formula; symmetry; system; functional; result; experimental value
monoclinic CsV3O8 (cesium trivanadate); No. 11; at T = 600 K; r²SCAN; "lattice contribution to the thermal conductivity 1.1 W/m·K; monoisotopic lattice thermal conductivity 1.1 W/m·K; phonon thermal conductivity for a grain size of 100 nm 1.1 W/m·K; lattice thermal diffusivity αL 0.45 mm²/s; heat capacity at constant volume (Cv) 2.54 MJ/(m³ K); mode-heat-capacity-weighted average anharmonic linewidth as a percentage of frequency 5.9"; -
orthorhombic La2CuAlS5; No. 36; at T = 600 K; r²SCAN; "lattice contribution to the thermal conductivity 0.99 W/m·K; monoisotopic lattice thermal conductivity 0.99 W/m·K; phonon thermal conductivity for a grain size of 100 nm 0.88 W/m·K; lattice thermal diffusivity αL 0.52 mm²/s; heat capacity at constant volume (Cv) 1.91 MJ/(m³ K); mode-heat-capacity-weighted average anharmonic linewidth as a percentage of frequency 6.1"; -
LiScP2O7; P21; at 300 K; r²SCAN; "lattice contribution to the thermal conductivity 3.4 W/m·K; monoisotopic lattice thermal conductivity 3.4 W/m·K; phonon thermal conductivity for a grain size of 100 nm 2.4 W/m·K; lattice thermal diffusivity αL 1.6 mm²/s; heat capacity at constant volume (Cv) 2.12 MJ/(m³ K); mode-heat-capacity-weighted average anharmonic linewidth as a percentage of frequency 2.3"; -
tetragonal Cu2MoSe4; No. 121; at T = 600 K; r2SCAN+rVV10; "lattice contribution to the thermal conductivity 2.2 W/m·K; monoisotopic lattice thermal conductivity 2.3 W/m·K; phonon thermal conductivity for a grain size of 100 nm 1.7 W/m·K; lattice thermal diffusivity αL 1.3 mm²/s; heat capacity at constant volume (Cv) 1.75 MJ/(m³ K); mode-heat-capacity-weighted average anharmonic linewidth as a percentage of frequency 3.2"; -
InIrSe3; C2/m; at 600 K; r²SCAN; "lattice thermal conductivity along the a axis 5.2 W/m·K; phonon thermal conductivity along b 4.3 W/m·K; phonon thermal conductivity parallel to c 2.5 W/m·K"; -
hexagonal PtS2 (platinum disulfide); No. 186; at T = 300 K; r2SCAN+rVV10; "lattice contribution to the thermal conductivity 96 W/m·K; monoisotopic lattice thermal conductivity 99 W/m·K; phonon thermal conductivity for a grain size of 100 nm 28 W/m·K; lattice thermal diffusivity αL 51 mm²/s; heat capacity at constant volume (Cv) 1.88 MJ/(m³ K); mode-heat-capacity-weighted average anharmonic linewidth as a percentage of frequency 0.23"; PtS2 (P-3m1): thermal conductivity = 85.6 W/(m K) (film, 4 nm, in the basal plane, 295 K, optothermal Raman)
cubic Hf3N4; I-43d; at 600 K; r²SCAN; "lattice contribution to the thermal conductivity 3.6 W/m·K; monoisotopic lattice thermal conductivity 3.8 W/m·K; phonon thermal conductivity for a grain size of 100 nm 3.3 W/m·K; lattice thermal diffusivity αL 1.0 mm²/s; heat capacity at constant volume (Cv) 3.55 MJ/(m³ K); mode-heat-capacity-weighted average anharmonic linewidth as a percentage of frequency 3.1"; -
trigonal InSiTe3; No. 162; at T = 600 K; r2SCAN+rVV10; "lattice contribution to the thermal conductivity 0.99 W/m·K; monoisotopic lattice thermal conductivity 0.99 W/m·K; phonon thermal conductivity for a grain size of 100 nm 0.77 W/m·K; lattice thermal diffusivity αL 0.76 mm²/s; heat capacity at constant volume (Cv) 1.30 MJ/(m³ K); mode-heat-capacity-weighted average anharmonic linewidth as a percentage of frequency 5.1"; -
hexagonal BiTeCl (bismuth tellurochloride); No. 186; at T = 300 K; r2SCAN+rVV10; "lattice contribution to the thermal conductivity 2.5 W/m·K; monoisotopic lattice thermal conductivity 2.5 W/m·K; phonon thermal conductivity for a grain size of 100 nm 1.7 W/m·K; lattice thermal diffusivity αL 2.0 mm²/s; heat capacity at constant volume (Cv) 1.23 MJ/(m³ K); mode-heat-capacity-weighted average anharmonic linewidth as a percentage of frequency 2.6"; -
BaCa4Se5; C2/m; at 600 K; r2SCAN+rVV10; "lattice thermal conductivity along the a axis 2.0 W/m·K; phonon thermal conductivity along b 2.6 W/m·K; phonon thermal conductivity parallel to c 2.0 W/m·K"; -
Bi3(TeO6)(BO3); P63; at 300 K; r²SCAN; "lattice thermal conductivity along the a axis 2.0 W/m·K; phonon thermal conductivity along b 2.0 W/m·K; phonon thermal conductivity parallel to c 2.5 W/m·K"; -
orthorhombic SrMnO(BO3); No. 62; at T = 300 K; r2SCAN+U; "lattice thermal conductivity along the a axis 2.8 W/m·K; phonon thermal conductivity along b 3.8 W/m·K; phonon thermal conductivity parallel to c 3.1 W/m·K"; -
monoclinic Be2Sn2AsP3; No. 5; at T = 300 K; r²SCAN; "lattice contribution to the thermal conductivity 28 W/m·K; monoisotopic lattice thermal conductivity 31 W/m·K; phonon thermal conductivity for a grain size of 100 nm 7.7 W/m·K; lattice thermal diffusivity αL 16 mm²/s; heat capacity at constant volume (Cv) 1.69 MJ/(m³ K); mode-heat-capacity-weighted average anharmonic linewidth as a percentage of frequency 0.35"; -
orthorhombic Tl2SrO4; No. 62; at T = 300 K; r²SCAN; "lattice thermal conductivity along the a axis 1.9 W/m·K; phonon thermal conductivity along b 3.7 W/m·K; phonon thermal conductivity parallel to c 1.9 W/m·K"; -
orthorhombic K2Pd3Se4; No. 70; at T = 300 K; r2SCAN+rVV10; "lattice contribution to the thermal conductivity 1.1 W/m·K; monoisotopic lattice thermal conductivity 1.2 W/m·K; phonon thermal conductivity for a grain size of 100 nm 0.98 W/m·K; lattice thermal diffusivity αL 0.71 mm²/s; heat capacity at constant volume (Cv) 1.60 MJ/(m³ K); mode-heat-capacity-weighted average anharmonic linewidth as a percentage of frequency 2.5"; -
Ba3Al2S6; C2/c; at 300 K; r2SCAN+rVV10; "lattice contribution to the thermal conductivity 1.1 W/m·K; monoisotopic lattice thermal conductivity 1.1 W/m·K; phonon thermal conductivity for a grain size of 100 nm 0.82 W/m·K; lattice thermal diffusivity αL 0.76 mm²/s; heat capacity at constant volume (Cv) 1.40 MJ/(m³ K); mode-heat-capacity-weighted average anharmonic linewidth as a percentage of frequency 2.8"; -
orthorhombic Ca3PbH2; No. 63; at T = 300 K; r²SCAN; "lattice contribution to the thermal conductivity 2.2 W/m·K; monoisotopic lattice thermal conductivity 2.2 W/m·K; phonon thermal conductivity for a grain size of 100 nm 1.5 W/m·K; lattice thermal diffusivity αL 1.7 mm²/s; heat capacity at constant volume (Cv) 1.32 MJ/(m³ K); mode-heat-capacity-weighted average anharmonic linewidth as a percentage of frequency 2.5"; -
tetragonal In2GeSe; No. 122; at T = 600 K; r2SCAN+rVV10; "lattice contribution to the thermal conductivity 2.8 W/m·K; monoisotopic lattice thermal conductivity 2.8 W/m·K; phonon thermal conductivity for a grain size of 100 nm 1.7 W/m·K; lattice thermal diffusivity αL 2.0 mm²/s; heat capacity at constant volume (Cv) 1.40 MJ/(m³ K); mode-heat-capacity-weighted average anharmonic linewidth as a percentage of frequency 3.9"; -
tetragonal yttrium oxychloride; No. 129; at T = 600 K; r²SCAN; "lattice contribution to the thermal conductivity 2.7 W/m·K; monoisotopic lattice thermal conductivity 2.7 W/m·K; phonon thermal conductivity for a grain size of 100 nm 2.4 W/m·K; lattice thermal diffusivity αL 1.1 mm²/s; heat capacity at constant volume (Cv) 2.35 MJ/(m³ K); mode-heat-capacity-weighted average anharmonic linewidth as a percentage of frequency 5.6"; -
orthorhombic Ca(VO)2(PO4)2; No. 43; at T = 600 K; r2SCAN+U; "lattice contribution to the thermal conductivity 2.3 W/m·K; monoisotopic lattice thermal conductivity 2.3 W/m·K; phonon thermal conductivity for a grain size of 100 nm 2.0 W/m·K; lattice thermal diffusivity αL 0.70 mm²/s; heat capacity at constant volume (Cv) 3.25 MJ/(m³ K); mode-heat-capacity-weighted average anharmonic linewidth as a percentage of frequency 4.9"; -
monoclinic Zn2CoTeO6; No. 15; at T = 600 K; r2SCAN+U; "lattice thermal conductivity along the a axis 3.9 W/m·K; phonon thermal conductivity along b 5.5 W/m·K; phonon thermal conductivity parallel to c 6.3 W/m·K"; -
Ba3LaYS6; R-3c; at 600 K; r2SCAN+rVV10; "lattice contribution to the thermal conductivity 0.95 W/m·K; monoisotopic lattice thermal conductivity 0.95 W/m·K; phonon thermal conductivity for a grain size of 100 nm 0.81 W/m·K; lattice thermal diffusivity αL 0.66 mm²/s; heat capacity at constant volume (Cv) 1.44 MJ/(m³ K); mode-heat-capacity-weighted average anharmonic linewidth as a percentage of frequency 5.0"; -
monoclinic Na2HPO3 (sodium phosphite); No. 14; at T = 300 K; r²SCAN; "lattice thermal conductivity along the a axis 1.9 W/m·K; phonon thermal conductivity along b 1.7 W/m·K; phonon thermal conductivity parallel to c 1.9 W/m·K"; -
trigonal Ge2Sb2Se5; No. 164; at T = 300 K; r2SCAN+rVV10; "lattice thermal conductivity along the a axis 2.1 W/m·K; phonon thermal conductivity along b 2.1 W/m·K"; -
CuRhGeS4; Imma; at 600 K; r²SCAN; "lattice thermal conductivity along the a axis 5.0 W/m·K; phonon thermal conductivity along b 5.5 W/m·K; phonon thermal conductivity parallel to c 5.6 W/m·K"; -
rhombohedral Y6WO12; No. 148; at T = 600 K; r²SCAN; "lattice thermal conductivity along the a axis 2.4 W/m·K; phonon thermal conductivity along b 2.4 W/m·K; phonon thermal conductivity parallel to c 2.9 W/m·K"; -
Ba2Mg2As2O; C2/m; at 300 K; r²SCAN; "lattice contribution to the thermal conductivity 2.0 W/m·K; monoisotopic lattice thermal conductivity 2.0 W/m·K; phonon thermal conductivity for a grain size of 100 nm 1.4 W/m·K; lattice thermal diffusivity αL 1.3 mm²/s; heat capacity at constant volume (Cv) 1.57 MJ/(m³ K); mode-heat-capacity-weighted average anharmonic linewidth as a percentage of frequency 3.1"; -
Ba3HfF10; Cmcm; at 300 K; r²SCAN; "lattice thermal conductivity along the a axis 0.90 W/m·K; phonon thermal conductivity along b 0.69 W/m·K; phonon thermal conductivity parallel to c 1.2 W/m·K"; -
rhombohedral In2AlCrO6; No. 146; at T = 600 K; r2SCAN+U; "lattice contribution to the thermal conductivity 5.7 W/m·K; monoisotopic lattice thermal conductivity 5.7 W/m·K; phonon thermal conductivity for a grain size of 100 nm 3.9 W/m·K; lattice thermal diffusivity αL 1.6 mm²/s; heat capacity at constant volume (Cv) 3.60 MJ/(m³ K); mode-heat-capacity-weighted average anharmonic linewidth as a percentage of frequency 3.1"; -
monoclinic La2FeGaO6; No. 14; at T = 600 K; r2SCAN+U; "lattice contribution to the thermal conductivity 2.6 W/m·K; monoisotopic lattice thermal conductivity 2.6 W/m·K; phonon thermal conductivity for a grain size of 100 nm 2.2 W/m·K; lattice thermal diffusivity αL 0.81 mm²/s; heat capacity at constant volume (Cv) 3.25 MJ/(m³ K); mode-heat-capacity-weighted average anharmonic linewidth as a percentage of frequency 6.9"; -
trigonal Ba2CuZnO2Se2; No. 156; at T = 300 K; r²SCAN; "lattice contribution to the thermal conductivity 2.3 W/m·K; monoisotopic lattice thermal conductivity 2.3 W/m·K; phonon thermal conductivity for a grain size of 100 nm 1.8 W/m·K; lattice thermal diffusivity αL 1.4 mm²/s; heat capacity at constant volume (Cv) 1.69 MJ/(m³ K); mode-heat-capacity-weighted average anharmonic linewidth as a percentage of frequency 2.9"; -
monoclinic PdSeO3 (palladium selenite); No. 12; at T = 600 K; r2SCAN+rVV10; phonon thermal conductivity along b 3.7 W/m·K; -